Formula, Space group, Theory, Remark, ΔH_f [eV atom⁻¹], experiment
AuSn3, "Pm-3m, #221", DFT (r2SCAN), -, 0.18, -
Pd2HfTl, "Fm-3m, #225", DFT (r2SCAN), -, -0.49, -
TlFeSe2, "C2/m, #12", DFT (r2SCAN), -, -0.49, -
KLi2AlF6, "Cmcm, #63", DFT (r2SCAN), -, -3.46, -
Nd3FeO6, Cmc21, r²SCAN+U, -, -3.25, -
CuAuSn, I4/mmm, PET-OMAD-S (machine-learned potential), -, -0.12, -
NbTeSe, P63mc, DFT (LDA), -, -0.68, -
Ni4Cd3Ge3, "P2/m, #10", DFT (PBE), doubtful: it includes the strain energy of another functional's geometry, -0.12, -
KTi3Cl6, "P-31m, #162", r²SCANh, -, -1.83, -
CsTh2Se6, "Immm, #71", r²SCAN+rVV10, -, -1.70, -
CrSe2, P-3m1, r²SCAN+rVV10, -, -0.65, -
SmRu2Si2, "I4/mmm, #139", DFT (PBE), -, -0.88, -
Zr2HfN3, "P-3m1, #164", DFT (PBEsol), -, -1.92, -
MnSe, "Cm, #8", r²SCAN+rVV10, -, -0.86, "MnSe (Fm-3m): formation enthalpy = -160 kJ/mol (powder, vapour decomposition)"
La3ZrBi2Sb3, "P63/mcm, #193", r²SCAN+rVV10, -, -1.18, -
KCN, "Pmmn, #59", DFT (r2SCAN), -, -0.38, KCN (Fm-3m): formation enthalpy = -113 kJ/mol (298 K)
D022 NbPd3, -, WC, -, -0.47, -
Li3Ni4CoO8, "C2/m, #12", DFT (r2SCAN), -, -1.50, -
Zr2AsTe2, R-3m, r²SCAN+rVV10, -, -1.19, -
PdCl2, C2/m, DFT (r2SCAN), -, -0.64, PdCl2 (phase not stated): formation enthalpy = -184 kJ/mol (298 K)
Mn3ScO5H, "C2/m, #12", r²SCAN+rVV10, -, -2.27, -
TaTiSi2, "Cmmm, #65", LAK, -, -0.29, -
SbSeI, Pnma, DFT (r2SCAN), -, -0.35, "formation enthalpy = -77.31 kJ/mol, or -0.2671 eV/atom (powder, 298 K, electromotive force)"
GeBiInSe4, "I-4m2, #119", MACE-MPA-0 (machine-learned potential), -, -0.27, -
Y2AgHg3, "Pmm2, #25", r²SCAN+rVV10, -, -0.49, -
B2 RuAl, -, DFT (r2SCAN), -, -0.71, formation enthalpy = -124 kJ/mol (by direct synthesis calorimetry)
LaIrSn, P-62m, DFT (r2SCAN), -, -0.88, -
Ba2Au3Ge5, Ibam, DFT (r2SCAN), -, -0.50, -
macedonite (PbTiO3), -, DFT (r2SCAN), -, -2.59, "formation enthalpy = -286.5 kcal/mol (distorted CaTiO3 type, 298 K)"
B2 NiAl, Pm-3m, DFT (PBE), -, -0.65, formation enthalpy = -0.609 eV/atom (298 K)
rutile-type RuO2, -, DFT (PBEsol), -, -1.11, "formation enthalpy = -305.1 kJ/mol (298 K, Kubaschewski thermochemical tables)"
Mn10Fe10B19, P1, DFT (r2SCAN), -, -0.35, -